Formula  Space group  System  Functional  Remark  Calculated band gap [eV]  measured
RhPt5  P2/m  -  HSE06  -  0.00  -
monoclinic Ga2SeTe2  No. 9  -  HSE06  -  1.94  Ga2SeTe2 (defect zincblende with ordered vacancy planes, F-43m): band gap 1.22 eV (optical transmission and reflectance)
monoclinic SSe7Ta3Ti  No. 6  -  optB88-vdW  -  0.00  -
orthorhombic AsCLu3  No. 63  -  PBEsol  -  0.00  -
tetragonal AlCo2Ni  No. 123  -  HSE06  doubtful: it relaxed to a cell whose proportions differ from the given one's by over 8%  0.00  -
monoclinic Ag2Se3Si  No. 14  -3.6% uniaxial strain parallel to [010]  PBEsol  -  0.60  -
RbZn2P3O10  C2/c  -  HSE06  -  6.31  -
triclinic AsB5P2Sb2  No. 1  P1 ordering, 67% unlike pairs  HSE06  -  1.57  -
tetragonal GeO6TaY  No. 102  -  HSE06  -  4.31  -
monoclinic As2BiLa4Sb  No. 10  +2.4% axial strain along [100] at fixed cross-section  HSE06  -  0.00  -
orthorhombic Co6HfSc5  No. 65  -  r²SCAN  -  0.00  -
hexagonal AgCu2Sn2  No. 187  -  HSE12s  -  0.00  -
orthorhombic HfRaSe3  No. 62  -  r2SCAN+rVV10  -  0.28  -
orthorhombic Al3As2P  No. 44  under 2 GPa pressure  HSE06  -  2.08  -
monoclinic C12H21NO2  No. 9  -  HSE06  -  7.21  -
monoclinic Ca3Li4N6Si2  No. 12  -  GW (G0W0@r2SCAN)  -  4.30  -
monoclinic AgAu2Ba8Ni  No. 10  -  r²SCAN  -  0.00  -
4H-zinc sulfide  -  -  DD-r2SCANH with spin-orbit coupling  -  3.96  band gap 3.85 eV (4H)
tetragonal AlGa2Sb3  No. 119  -  HSE06  -  1.18  -
trigonal F6KMoV  No. 149  -  HSE06  -  3.52  -
monoclinic Ba3BiO5  No. 12  -  r²SCAN  -  0.41  -
orthorhombic Mn5Ru6V  No. 65  -  r²SCAN  -  0.00  -
triclinic Ag6Au2Pd3  No. 2  -  r²SCAN  -  0.00  -
monoclinic C2NS3Y6  No. 12  -  r²SCAN  -  0.00  -